DFT results

With r²SCAN+rVV10, we obtain for Ta8CoTe [P4/nmm] an enthalpy of formation of 0.04 eV atom⁻¹. Calculations on the indium aluminum nitride InAlN2 [R3m, rhombohedral] with PET-OMAD-S (machine-learned potential) yield a cell volume per atom of 12.9 Å3/atom. With DFT-PBE, we obtain for the rhodium bismuth antimonide Rh2Bi3Sb3 [R-3, rhombohedral] a density ρ of 9.04 g/cc, an energy above the lowest-energy combination of other phases of 42 meV/atom, an atomisation energy per atom of 3.64 eV atom⁻¹ and a DOS at the Fermi level of 0.046 per eV per atom. Calculations on Pt2Al3 intermetallic [P-3m1, trigonal] with DFT-PBE yield an electronic DOS in a window of about ±0.2 eV centered on the Fermi energy of 0.182 states/eV per atom. Calculations on the barium hafnium zirconium oxide Ba2HfZrO6 [Fm-3m, cubic] with DFT-HSE06 yield a cell volume per atom of 14.7 Å3/atom. With DFT-r2SCAN, we obtain for NaVWO6 [P-1] a cell volume per atom of 12.5 Å3/atom. With DFT-PBE, we obtain for CdAlIrS4 [Imma] a cell volume per atom of 19.6 Å3/atom. Calculations on the calcium cadmium antimonide CaCd2Sb2 [P-3m1, trigonal] with DFT-PBEsol yield a wavenumber of the lowest-lying optical phonon at the Brillouin zone centre (negative if imaginary) of 43.37 cm^-1. Calculations on Lu2Os3Ir intermetallic [P63/mmc, hexagonal] with DFT-r2SCAN yield a magnetization M of 0.00 Bohr magnetons per atom. With DFT-PBE, we obtain for La3B2N4 [Immm, orthorhombic] a B0 of 136 GPa. With r²SCAN+U, we obtain for CsMnTiOF5 [Imma, orthorhombic] a magnetization M of 0.00 Bohr magnetons per atom. Calculations on the tantalum niobium carbide TaNbC [P3m1, trigonal] with DFT-PBEsol yield a cell volume per atom of 13.7 Å3/atom. With DFT-r2SCAN, we obtain for the rubidium thallium aluminum hydride Rb2TlAlH6 [Fm-3m, cubic] an enthalpy of formation of -0.18 eV atom⁻¹. Calculations on MgGeN2 [R-3m, rhombohedral] with DFT-PBEsol yield a calculated band-gap energy of 2.38 eV. In the lab, MgGeN2 (Pna21) shows a band gap of 4.28 eV (film, optical transmittance). Calculations on the iridium telluride IrTe2 [P-1, triclinic] with DFT-r2SCAN yield a cell volume per atom of 25.4 Å3/atom. In experiments on IrTe2 (C2), the volume is 23.77 Å³/atom (100 K, diffraction). Calculations on TaRuCo2 [P4/mmm] with DFT-PBE yield a cell volume per atom of 13.0 Å3/atom. Calculations on CrB-type ScSi with DFT-r2SCAN yield a cell volume per atom of 18.1 Å3/atom. Calculations on LaI2Br [P-1, triclinic] (spin-unpolarized) with r²SCAN+rVV10 yield a calculated band-gap energy of 2.73 eV. With optB86b-vdW, we obtain for Cd(NH2)I [Pmm2] a layer exfoliation energy of 30.0 meV Å⁻². Calculations on TlAgCu2S2 [C2/m] with r²SCAN+rVV10 yield a density ρ of 7.35 g/cc, an energy above the lowest-energy combination of other phases of 35 meV/atom and an atomisation energy per atom of 3.58 eV atom⁻¹. Calculations on MnCrO2(OH)2 [Pc, monoclinic] with r²SCAN+U yield a maximum magnetic moment on an individual atom of 3.41 μB and a net magnetization of 1.27 T. Calculations on Np3Zr3Ru4Bi2 intermetallic [P4/mmm, tetragonal] with DFT-PBE yield a maximum magnetic moment on an individual atom of 4.32 μB, a net magnetization of 0.58 T, a modulus of the electron spin polarization P(EF) of 78 % and a FM stabilisation energy against the most favourable competing order of 1 meV per magnetic atom. With phonons alone in r²SCAN, at 300 K, we obtain for TiBe2B2 [P-3m1] a r2SCAN electron mean free path at 300 K of 7.7 nm. Calculations on Heusler Ni2ZnGe with DFT-r2SCAN yield a cell volume per atom of 11.8 Å3/atom. Calculations on ScZrPS [R3m, rhombohedral] with DFT-r2SCAN yield a magnetization M of 0.00 Bohr magnetons per atom. Calculations on Li2MgSn intermetallic [Fm-3m, cubic] with DFT-r2SCAN yield a density ρ of 3.55 g/cc, an energy above the lowest-energy combination of other phases of 46 meV/atom, an atomisation energy per atom of 2.38 eV atom⁻¹ and a DOS at the Fermi level of 0.20 per eV per atom. With rSCAN, we obtain for TiSiC2 [P-4m2, tetragonal] a CBM effective mass of 0.52 m_e. Calculations on the lithium aluminum nickel selenide LiAlNi4Se8 [F-43m, cubic] with SevenNet-l3i5 (machine-learned potential) yield a wavenumber of the lowest-lying optical phonon at the Brillouin zone centre (negative if imaginary) of 55.90 cm^-1. Calculations on the zinc tin sulfide ZnSn3S4 [R3m, rhombohedral] with r²SCAN+rVV10 yield an enthalpy of formation of -0.48 eV atom⁻¹. With r²SCAN+rVV10, we obtain for Pb6As2S11 [P-3, trigonal] a density ρ of 5.23 g/cc, an energy above the lowest-energy combination of other phases of 154 meV/atom and an atomisation energy per atom of 3.41 eV atom⁻¹. Calculations on the cobalt manganese oxide CoMnO3 [R-3, rhombohedral] (double counting: following, kelvin: 600) with PBEsol+DMFT at 600 K, paramagnetic yield a DMFT-calculated electronic gap of the paramagnet of 2.3 eV, a largest long-lived local moment along one axis in paramagnetic DMFT of 3.0 μB and a maximum root-mean-square z component of the instantaneous local moment in DMFT of 3.14 μB. Calculations on La2ThO4Te [P4/mmm, tetragonal] with DD-RSH-CAM with spin-orbit coupling yield a calculated band-gap energy of 2.96 eV.